| formula | space group | lab value | method | largest atomic moment [μB] | magnetisation [T] | lead of parallel spins over the best other order [meV per magnetic atom] |
|---|---|---|---|---|---|---|
| Fe2CrSi | Fm-3m | saturation moment per atom 0.525 μB (polycrystal, 5 K, SQUID magnetometry) | r2SCAN | 1.98 | 0.00 | -21 |